r2SCAN gives LaAu₁₁Al intermetallic (C2/m, no. 12) a Vzz at the La nucleus of -2.53 ×10²¹ V/m², a η of the EFG at La of 0.05, an abs(CQ) for La of 12.6 MHz, a highest nuclear quadrupole resonance frequency of lanthanum of 2.70 MHz, a Vzz at the Al nucleus of -2.18 ×10²¹ V/m² and a η of the EFG at Al of 0.06. r2SCAN shifted to the HSE06 gap predicts that Na2MoO4 (Fddd) has a na(589 nm) of 1.80, a refractive index nb at 589 nm of 1.86 and a nc(589 nm) of 1.79. Experimentally, Na2MoO4 (Fd-3m) has a refractive index of 1.714 (powder, at 589 nm, grain immersion). WC predicts that ZnNbCu4 (F-43m) has a calculated E_gap of 0.00 eV. r2SCAN+rVV10 gives TlSbSi₂Se₆ (P1̄, no. 2) a mass per unit volume of 4.72 g cm⁻³ and an E_coh of 3.53 eV/atom. r2SCAN+rVV10 predicts that Mg2Al2S5 (P-3m1) (at 600 K) has a phononic part of the thermal conductivity of 5.0 W/m·K, a κ_lat without phonon-isotope scattering of 5.0 W/m·K, a lattice contribution to the thermal conductivity with 100 nm grains of 3.9 W/m·K, a lattice thermal diffusivity αL of 2.5 mm²/s, a constant-volume heat capacity of 2.01 MJ/(m³ K) and an anharmonic linewidth/frequency (heat-capacity-weighted, %) of 3.0. r2SCAN predicts that Nb2NiSe4 (C2/m) has an E_form of -0.82 eV/atom. r2SCAN gives ZnScO (P-3) a calculated E_gap of 0.00 eV. r2SCAN predicts that CuReO₃F₂ (P2₁/m, no. 11) has an abs(CQ) for Re of 682 MHz, a highest nuclear quadrupole resonance frequency of rhenium of 193 MHz, a Vzz at the F nucleus of 9.58 ×10²¹ V/m² and a η of the EFG at F of 0.64. r2SCAN+SOC gives Li2BaCaP2 (P-3m1) a hole conductivity effective mass (directional harmonic mean) of 0.277 m_e. r2SCAN gives Ba₂AgAl intermetallic (P2₁/m, no. 11) a volume-specific absorption cross-section σ_abs/V of a small sphere in H₂O (400–700 nm) of 28 μm²/μm³ and a volume-specific absorption cross-section σ_abs/V of a small sphere in H₂O (700–1350 nm) of 7.0 μm²/μm³. r2SCAN+rVV10 predicts that BaSrPt (C2/m) has a plasma frequency ωp of 2.39 eV, a r.m.s. Fermi speed of 4.91 ×10⁵ m/s, a ρλ of 44.2 ×10⁻¹⁶ Ω m², a minimum plasma frequency of 2.33 eV, a plasma frequency along the direction where it is highest of 2.44 eV and a ρ0λ along the best axis of 43.6 ×10⁻¹⁶ Ω m². r2SCAN gives the NiAs₂/diamond (001) interface an interfacial energy of 2.99 J/m^2.